Computed values

Calculations on β-Al2TiO5 (space group Cmcm) (-1% uniaxial strain along [001]) with vdW-DF3-opt2 yield an atomic volume of 10.3 Å³ per atom.
Calculations on FeCu4S4 (space group I-42m) (+1% uniaxial strain along [001]) with HISS yield an atomic volume of 17.2 Å³ per atom.
Calculations on ordered Cs0.5Rb0.375Na0.125Br (space group R-3m) with r2SCAN+rVV10 yield an atomic volume of 41.6 Å³ per atom.
With r2SCAN, we obtain for In2Au3Lu (space group P-3m1) an atomic volume of 20.4 Å³ per atom.
Calculations on CoRhTa (space group P6_3/mmc) with HSE06 yield an atomic volume of 13.5 Å³ per atom.
With r2SCAN, we obtain for Al3Fe2Sr (space group Cmcm) an atomic volume of 18.6 Å³ per atom.
Calculations on Fe2ZnAl (space group P4/mmm) with r2SCAN yield an atomic volume of 12.7 Å³ per atom.
Calculations on FeNbTi (space group Imma) with PBEsol yield an atomic volume of 14.9 Å³ per atom.
Calculations on MnNi3Rh4 (space group Pmma) with r2SCAN yield an atomic volume of 12.7 Å³ per atom.
Calculations on RuMo3V4 (space group Pmmm) with r2SCAN yield an atomic volume of 14.0 Å³ per atom.
Calculations on Cu2Pd3Ni3Pt4 (space group I4/mmm) with HSE06 (remark: doubtful) yield an atomic volume of 13.9 Å³ per atom.
With r2SCAN+U+rVV10, we obtain for FeAgCl3 (space group C2/m) an atomic volume of 21.0 Å³ per atom.
With LDA, we obtain for Sn4Se3Te (space group Cmmm) an atomic volume of 26.8 Å³ per atom.
Calculations on Pb5Ge2Sn3 (space group Imm2) (-1% biaxial strain in the (010) plane) with PBEsol yield an atomic volume of 35.0 Å³ per atom.
Calculations on Ag2Ba2Br (space group R-3m) with r2SCAN+rVV10 yield an atomic volume of 33.7 Å³ per atom.
Calculations on NaLi2PaS4 (space group P2/m) with r2SCAN yield an atomic volume of 20.4 Å³ per atom.
Calculations on ordered Pb3ZnTe0.5S0.5Se3 (space group I4mm) with PBEsol yield an atomic volume of 26.5 Å³ per atom.
With PBEsol, we obtain for Al4PtLaGe2 (space group R-3m) an atomic volume of 20.1 Å³ per atom.
Calculations on Fe21Zn2Mg7O39N (space group Cm) with r2SCAN yield an atomic volume of 10.7 Å³ per atom.
Calculations on MoHfSi2C4 (space group P3m1) with HSE06 yield an atomic volume of 12.3 Å³ per atom.
With r2SCAN, we obtain for ErHgGa (space group P63mc) an atomic volume of 21.5 Å³ per atom.
With r2SCAN+rVV10, we obtain for vanadium(IV) sulfide (space group P-6m2) an atomic volume of 19.2 Å³ per atom.
With BEEF-vdW, we obtain for LaPtSbO6 (space group P312) an atomic volume of 14.4 Å³ per atom.
Calculations on Sn2CaGe2 (space group C2/m) with HSE06 yield an atomic volume of 26.4 Å³ per atom.
With r2SCAN, we obtain for ordered Nb3W0.5Mo0.5 (space group Amm2) an atomic volume of 17.4 Å³ per atom.
Calculations on cadmium tin nitride (space group I-42d) with PBEsol yield an atomic volume of 15.5 Å³ per atom.
Calculations on Ag16Cu8RhO32P7 (space group P1) with r2SCAN yield an atomic volume of 12.8 Å³ per atom.
Calculations on ordered Cs0.25Na0.75NO3 (space group R32) with r2SCAN yield an atomic volume of 14.6 Å³ per atom.
Calculations on potassium lanthanum sulfide (space group R-3m) with HSE06 yield an atomic volume of 29.2 Å³ per atom. As measured, it has a volume of 28.79 Å³/atom (300 K, diffraction).
Calculations on Cs2RhO3 (space group Immm) with r2SCAN yield an atomic volume of 21.6 Å³ per atom.
With HSE06, we obtain for Be3Hg2SSe4 (space group R3m) an atomic volume of 21.0 Å³ per atom.
Calculations on Hg4BeS3Te2 (space group R3m) with SevenNet-l3i5 (machine-learned potential) yield an atomic volume of 28.0 Å³ per atom.